{"formula": "Sb₂Se₃", "sg": "Fdd2", "lab value": "Sb2Se3 (Pnma): volume = 27.09 Å³/atom (diffraction)", "xc": "r²SCAN+rVV10", "mean atomic volume [A^3/atom]": 28.4}
{"formula": "Hf₄CuGa₃", "sg": "Pmm2", "xc": "r2SCAN meta-GGA", "interband contribution to ε2 at 0.5 eV": 46, "interband contribution to ε2 at 0.75 eV": 40, "interband contribution to ε2 at 1 eV": 29, "interband contribution to ε2 at 1.25 eV": 24, "interband contribution to ε2 at 1.5 eV": 18, "interband contribution to ε2 at 2 eV": 11}
{"formula": "PtAu", "sg": "Cmmm", "xc": "r2SCAN meta-GGA", "450 nm reflectance [%]": 59, "550 nm reflectance [%]": 67, "633 nm reflectance [%]": 71, "650 nm reflectance [%]": 71}
{"formula": "(101) Sr₂BiGaO₆ surface", "sg": "I4/m", "case": "top layer a half-occupied layer of Ga, then O, from the bulk band edges", "xc": "r2SCAN meta-GGA", "surface ionisation energy [eV]": 5.56}
{"formula": "BiNiON", "sg": "P4/nmm", "xc": "r2SCAN meta-GGA", "remark": "elastically unstable", "density ρ [g cm⁻³]": 9.14}
{"formula": "glassy Al₂₅Si₁₂.₅O₆₂.₅", "case": "carbon substitutional on oxygen", "xc": "HSE06 hybrid DFT", "remark": "this method missed its lab check; a learned potential made the glass; HSE06 spreads holes too much in silica", "spread (1σ) across sites of the vertical defect level above Ev for charge -2 to -1 [eV]": 0.59}
{"formula": "Ti6GaC4", "sg": "Cmcm", "xc": "r2SCAN meta-GGA", "ħω_p [eV]": 3.14, "r.m.s. Fermi speed [×10⁵ m/s]": 3.27, "ρ0λ product [×10⁻¹⁶ Ω m²]": 17.5, "lowest plasma frequency ωp [eV]": 2.45, "maximum Drude plasma frequency [eV]": 3.87, "best-axis ρλ [×10⁻¹⁶ Ω m²]": 12.7}
{"formula": "C₈H₁₅NO₂", "sg": "P1̄", "xc": "r²SCAN+rVV10", "first-order pressure coefficient of the electronic gap [meV/GPa]": -7.3, "calculated band gap volume deformation potential [eV]": 0.12, "calculated direct-gap volume deformation potential aV [eV]": 0.12, "bulk modulus (K) [GPa]": 16.2}
{"formula": "(110) CsCl-type AlY surface", "case": "12.6 Å slab", "xc": "SevenNet-l3i5 (machine-learned potential)", "surface energy [J m⁻²]": 0.87}
{"formula": "SrY2Si3O10", "sg": "P-1", "case": "Al on Si's site, site 2i at 0.17 0.86 0.33, in the growth that favours it most", "xc": "r²SCAN with HSE06 band edges", "remark": "further charges may be stable", "defect formation energy at the valence band maximum (q = +1) [eV]": 2.36, "defect formation energy at the valence band maximum (q = 0) [eV]": 1.70, "defect formation energy at the valence band maximum (q = -1) [eV]": 3.23}
{"formula": "α-Al₂O₃", "sg": "R3̄c", "case": "defect pair of a carbon substitutional on aluminum and a calcium substitutional on aluminum", "xc": "PBE0", "remark": "C_Al–Ca_Al(-4) has rearranged away from the named sites; the host may rearrange around C_Al–Ca_Al(-4); C_Al–Ca_Al(-4) may not be converged; C_Al–Ca_Al(-6) can rearrange into a lower defect; C_Al–Ca_Al(-6) has rearranged away from the named sites; the host may rearrange around C_Al–Ca_Al(-6); C_Al–Ca_Al(-6) may not be converged", "transition level (4-/6-) above Ev [eV]": 7.68}
{"formula": "ZrNi₁₅Ge₄", "sg": "P4/mmm", "xc": "r2SCAN meta-GGA", "g(EF) [per eV per atom]": 0.49}
{"formula": "BaNiO3", "sg": "Pm-3m", "lab value": "BaNiO3 (P63mc): volume = 13.20 Å³/atom (diffraction)", "xc": "HSE06 hybrid DFT", "remark": "doubtful", "mean atomic volume [A^3/atom]": 12.3}
{"formula": "CdSnZn2Te4", "sg": "I-4", "case": "+1.5% uniaxial strain along [001], other dimensions held", "xc": "GW (G0W0@HSE06)", "calculated energy band gap [eV]": 1.24}
{"formula": "Ca₂Pd₄GeAs₃", "sg": "P4̄m2", "xc": "r2SCAN meta-GGA", "volume-normalised absorption cross-section of a small spherical particle in water over 400–700 nm [μm²/μm³]": 32, "volume-normalised absorption cross-section of a small spherical particle in water over 700–1350 nm [μm²/μm³]": 5.2}
{"formula": "La2Cr3O12", "sg": "Fddd", "xc": "r2SCAN meta-GGA", "mh* (∥ b) [mₑ]": 4.3, "hole effective mass along [100] [mₑ]": 10, "mh* (∥ c) [mₑ]": 34}
{"formula": "CsLiZrS₃", "sg": "Cmcm", "xc": "r²SCAN shifted to the HSE06 gap", "refractive index n (λ → ∞)": 2.38, "ε_inf": 5.68, "index of refraction at 589 nm": 2.64, "optical birefringence (λ → ∞)": 0.252, "birefringence Δn at 589 nm": 0.444, "lowest photon energy with direct absorption coefficient α_dir ≥ 1 μm⁻¹ [eV]": 2.47}
{"formula": "BaYMn₂O₅", "sg": "P4/nmm", "xc": "r²SCAN+U", "interband absorption onset energy [eV]": 0.77, "percentage of solar radiation absorbed by an opaque slab [%]": 80, "luminous transmittance of a 10 nm thick film [%]": 89, "hyperbolic bandwidth [eV]": 0.01, "mean ε2 over 800–2500 nm (interband only, no Drude term)": 4.5}
{"formula": "wurtzite ZnO", "case": "defect pair of a sodium substitutional on zinc and a sulfur substitutional on oxygen", "xc": "HSE06 hybrid DFT", "remark": "Na_Zn–S_O(+5) can rearrange into a lower defect; the host may rearrange around Na_Zn–S_O(+5); Na_Zn–S_O(+5) may not be converged; a level of Na_Zn may be missing; the host may rearrange around S_O(+2)", "binding energy Eb (energy released on pairing) for Na_Zn⁻ + S_O²⁺ + 4 h⁺ -> (Na_Zn-S_O)⁵⁺ [eV]": 4.34}
{"formula": "LuFe4Al8", "sg": "I4/mmm", "lab value": "ordered moment = 1.3 μB (for Fe)", "xc": "r2SCAN meta-GGA", "largest site-resolved magnetic moment [μ_B]": 1.95, "volume magnetization μ0M [T]": 0.43, "magnitude of the spin polarization at the Fermi level [%]": 45, "energy of the lowest non-ferromagnetic order relative to the ferromagnetic state [meV per magnetic atom]": 5}
{"formula": "ordered Sn₀.₂₅Si₀.₂₅Ge₀.₅", "sg": "R3m", "case": "at 0.5 GPa", "xc": "r2SCAN meta-GGA", "a-axis length [angstrom]": 4.112, "lattice parameter c [angstrom]": 20.24, "density ρ [g cm⁻³]": 4.909, "mean nearest-neighbour distance [angstrom]": 2.455, "shortest Sn nearest-neighbour distance [angstrom]": 2.571, "d_max from Sn to its first coordination shell [angstrom]": 2.646}
{"formula": "NbPd₂Pt", "sg": "I4/mmm", "xc": "r2SCAN meta-GGA", "density ρ [g cm⁻³]": 13.49, "decomposition energy ΔEd (compound minus competing phases) [meV atom⁻¹]": 18, "cohesive energy [eV per atom]": 5.62, "D(EF) [per eV per atom]": 0.49}
{"formula": "CsReO2F4", "sg": "P-421m", "xc": "r²SCAN+rVV10", "first-neighbor distance r(Re–O) [angstrom]": 1.70, "first-neighbor distance r(Re–F) [angstrom]": 1.87, "first-neighbor distance r(Cs–F) [angstrom]": 2.84}
{"formula": "Mg2AlNbO6", "sg": "I4/m", "xc": "MACE-MPA-0 (machine-learned potential)", "frequency of the lowest Γ-point optical mode (negative values denote imaginary frequencies) [cm^-1]": -256.2}
{"formula": "MgZnTe2", "sg": "I-42d", "case": "-1% biaxial strain in the (110) plane", "xc": "HSE06 hybrid DFT", "frequency of the lowest Γ-point optical mode (negative values denote imaginary frequencies) [cm^-1]": 56.20}
{"formula": "(112̄1) SrPt₃Al₂ surface", "sg": "P6/mmm", "case": "top layer a half-occupied layer of Pt, then SrPt₂Al₂", "xc": "r2SCAN meta-GGA", "surface relaxation Δz of the outer Pt atoms (relative to the slab center, outward positive) [angstrom]": -0.44}
{"formula": "La₁₅Mg₄In", "sg": "P4/mmm", "xc": "r2SCAN meta-GGA", "ħω_p [eV]": 3.54, "r.m.s. Fermi speed [×10⁵ m/s]": 3.66, "ρ0λ product [×10⁻¹⁶ Ω m²]": 15.3, "lowest plasma frequency ωp [eV]": 3.32, "maximum Drude plasma frequency [eV]": 3.65, "best-axis ρλ [×10⁻¹⁶ Ω m²]": 14.3}
{"formula": "CrVF₇", "sg": "P1̄", "xc": "r²SCAN+U+rVV10", "largest site-resolved magnetic moment [μ_B]": 2.38, "volume magnetization μ0M [T]": 0.00, "energy of the lowest non-ferromagnetic order relative to the ferromagnetic state [meV per magnetic atom]": -8}
{"formula": "Rh2CdHg3", "sg": "Cmmm", "case": "+3% uniaxial strain along [010]", "xc": "GGA-PBEsol", "DOS within ~0.2 eV of EF [states/eV per atom]": 0.383, "E(ε) − E(0) [meV atom⁻¹]": 4.389, "uniaxial stress σ (positive in tension) [GPa]": 2.691}
{"formula": "VRuCoPt", "sg": "Pmmm", "xc": "DFT-LDA", "DOS within ~0.2 eV of EF [states/eV per atom]": 0.699, "average Fermi velocity [10⁵ m/s]": 3.821}
{"formula": "La₃MgCu₃", "sg": "Cmcm", "xc": "r2SCAN meta-GGA", "real dielectric function ε1(633 nm)": -12, "ε″(633 nm)": 17}
{"formula": "ZrCu2Zn", "sg": "Fm-3m", "xc": "r2SCAN meta-GGA", "shear modulus [GPa]": 49.6, "elastic modulus [GPa]": 133, "transverse contraction ratio": 0.34, "density ρ [g cm⁻³]": 8.06, "bulk modulus (K) [GPa]": 137, "universal anisotropy factor AU": 0.84}